With r2SCAN+U, we obtain for V6SrO11 (Cmcm, #63) an atomic volume of 10.6 Å³ per atom. In the lab, V6SrO11 (P63/mmc) shows a volume of 10.70 Å³/atom (diffraction).